Computed values

Li2CrOCl5 [Cm] | PBEsol | ΔHf -1.4 eV atom⁻¹
SnZnPt6 [P4/mmm] | r2SCAN | R at λ = 450 nm 62 % | R at λ = 550 nm 65 % | R at λ = 633 nm 64 % | R at λ = 650 nm 63 %
corundum-structured Al2O3(0001)/Zn(0001) interface | r2SCAN+rVV10 (remark: this method failed a lab check: a work of adhesion's change between two substrates) | work of separation W_sep 0.74 J m⁻² | adhesion work (no more than twice the surface energy of the metal) 0.74 J m⁻² | Young–Dupré contact angle 73 deg
WLu2O6 [P2/c] | r2SCAN | band center of the strongest IR absorption 394 cm⁻¹ | IIR of the strongest band 1433 km/mol | total infrared absorption intensity 9220 km/mol | ωLO,max 862 cm⁻¹
SrP5 [P21] | r2SCAN | avg. Bader vol. (Sr) 19.7 Å3 | avg. Bader vol. (P) 23.9 Å3
NH4VO2(SO4)·3H2O [P21] | r2SCAN+rVV10 | number of electrons in occupied 3p states per S atom 1.2 | VBM-referenced center of mass of the occupied S 3p partial DOS -6.05 eV | number of electrons in occupied 2p states per O atom 4.9 | VBM-referenced center of mass of the occupied O 2p partial DOS -2.76 eV
PdSe6Cl2 [P21/c] | r2SCAN+rVV10 | K/μ 2.65 | P-wave velocity VP 2.65 km/s | transverse speed of sound 1.33 km/s | Debye-averaged speed of sound 1.49 km/s | Debye temperature 150 K | κL,min 0.34 W m-1 K-1
Sr2Au4In3Ga [P-4m2] | r2SCAN | absorptive part of the interband relative permittivity at 3 eV 4.7 | absorptive part of the interband relative permittivity at 5 eV 5.1
AgNCO [P21/m] | LDA | cell volume per atom 13 A^3/atom [experimental value: volume 14.89 Å³/atom (diffraction)]
Pt3Cu3Rh2 [C222], lattice fixed to that of Rh2Ir3Pt3 | PBEsol | density of states within about 0.2 eV of the Fermi energy 1.337 states/eV per atom
Al4MnTi3Y2C2 [Fmmm] | rMS-RPBEl (remark: not the ground state) | computed energy band gap 0.0 eV
HgCuAgSiSe4 [I-4], P atom occupying a Si lattice site (P_Si) | HSE06 | (+1/0) defect level above the top of the valence band 0.85 eV | (+1/0) defect level below the bottom of the conduction band 0.00 eV
rock-salt PbPo | HSE06+D3 | ΔHf -0.3 eV atom⁻¹
V2TaRbO8 [Pnma] | r2SCAN | energy above the hull (EAH) 0.0 meV/atom | cohesive energy per atom 6.13 eV atom⁻¹ | ρ 4.35 g/cm^3 | E_form (SOC) -2.730 eV atom⁻¹
cubic NaTaO3 [Pm-3m] | HSE06 | VRH Poisson's ratio 0.260 | vL (polycrystal) 7.481 km/s | S-wave velocity of the polycrystalline material 4.260 km/s | Debye temperature from elastic constants 611.8 K
MgSr2SbAs [Cmc21], T/K = 300 | r2SCAN+rVV10 | median mean free path of heat carriers 28 nm | median vg of heat-carrying phonons 1.9 km/s | median lifetime of heat-carrying phonons 13 ps
Ga2MgO4 [Cm] | r2SCAN | G 95.0 GPa | tensile modulus 244 GPa | Poisson ratio (ν) 0.29 | ρ 5.31 g/cm^3 | bulk modulus of elasticity 191 GPa | elastic anisotropy (universal index) 0.61 [experimental value: Ga2MgO4 (spinel, Fd-3m): density 5.298 g/cm³ (X-ray density), bulk modulus 192 GPa (single crystal, 298 K, derived from measured elastic stiffnesses)]
PdCo3 [P63/mmc] | r2SCAN with spin–orbit coupling | Co orbital magnetic moment (spin quantization axis along c) 0.071 μ_B | Co orbital magnetic moment (spin quantization axis along a) 0.079 μ_B
LiSbO2 [C2/c] | r2SCAN | net spin moment 0.0 μB per atom
cubic YSe(100) with a cubic Al(100) overlayer | r2SCAN+rVV10 | work of separation W_sep 1.65 J m⁻² | shortest film–substrate distance 3.22 Å | work function of Al minus that of YSe 1.79 eV
V8S7 [Pm] | r2SCAN | net spin moment 0.0 μB per atom
Ag2BaGe2 [I4/mmm] | PBEsol | ΔHf -0.4 eV atom⁻¹
C6H4AgN5 [P-1], valence-band holes | HSE06 with spin–orbit coupling | (S²σ/τ)_max at T = 300 K 9.1 ×10¹⁰ W/(m K² s) | (S²σ/τ)_max at T = 600 K 13 ×10¹⁰ W/(m K² s) | (S²σ/τ)_max at T = 900 K 13 ×10¹⁰ W/(m K² s)
CdNi4Ca4 [C2/m], lattice fixed to that of Ca4Ni4Ga | HISS | density of states within about 0.2 eV of the Fermi energy 0.342 states/eV per atom